Simulation summary

## IrTi4Zr (#12)
PBEsol+DMFT results
Sommerfeld parameter γ: 21.246 mJ/(mol K²)

## AlZn11Ca (#12)
DFT-r2SCAN results
energy above the hull (EAH): 45 meV per atom
crystal binding energy relative to isolated atoms: 1.83 eV atom⁻¹
N(EF): 0.21 per eV per atom
bare electronic specific heat coefficient γ: 6.2 mJ/(mol K²)
mass density: 6.47 g/cc

## AuAgMgBa2 (#129)
DFT-r2SCAN results
energy above the hull (EAH): 34 meV per atom
crystal binding energy relative to isolated atoms: 2.84 eV atom⁻¹
N(EF): 0.67 per eV per atom
bare electronic specific heat coefficient γ: 7.90 mJ/(mol K²)
mass density: 5.76 g/cc
formation energy with SOC: -0.420 eV atom⁻¹

## MnNi3 (I4/mmm)
DFT-r2SCAN results
energy above the hull (EAH): 71 meV per atom
crystal binding energy relative to isolated atoms: 4.43 eV atom⁻¹
N(EF): 0.91 per eV per atom
bare electronic specific heat coefficient γ: 8.60 mJ/(mol K²)
mass density: 8.54 g/cc

## Cu7PbCa8F32 (#65)
r2SCAN+U, quasi-harmonic to first order, at constant pressure, with the electrons' part, if any results
constant-pressure heat capacity Cp at room temperature calculated with r2SCAN+U: 1056 J/(mol K)

## cotunnite-type plumbous bromide (PbBr2), pressure: 6 GPa
DFT-r2SCAN results
lowest zone-center optical phonon frequency (negative if imaginary): 32.08 cm-1
average linear CTE at room temperature: 14.18 ×10⁻⁶ K⁻¹
Grüneisen coefficient at a temperature of 300 K: 1.615
isobaric heat capacity Cp at room temperature: 74.76 J/(mol K)
absolute entropy at 298.15 K: 141.09 J/(mol K)
experiment: PbBr2 (Pnma) at ambient pressure: heat capacity = 80.1 J/(mol K) (298.15 K, evaluated compilation), standard entropy = 161.1 J/(mol K) (298 K)

## Co2Y6Ge (#71)
DFT-r2SCAN results
energy above the hull (EAH): 61 meV per atom
crystal binding energy relative to isolated atoms: 4.49 eV atom⁻¹
N(EF): 0.68 per eV per atom
bare electronic specific heat coefficient γ: 14.49 mJ/(mol K²)
mass density: 5.42 g/cc

## PtHf6Sb2 (#189)
DFT-r2SCAN results
energy above the hull (EAH): 0.0 meV per atom
crystal binding energy relative to isolated atoms: 6.13 eV atom⁻¹
N(EF): 0.49 per eV per atom
bare electronic specific heat coefficient γ: 10.35 mJ/(mol K²)
mass density: 13.16 g/cc
formation energy with SOC: -0.694 eV atom⁻¹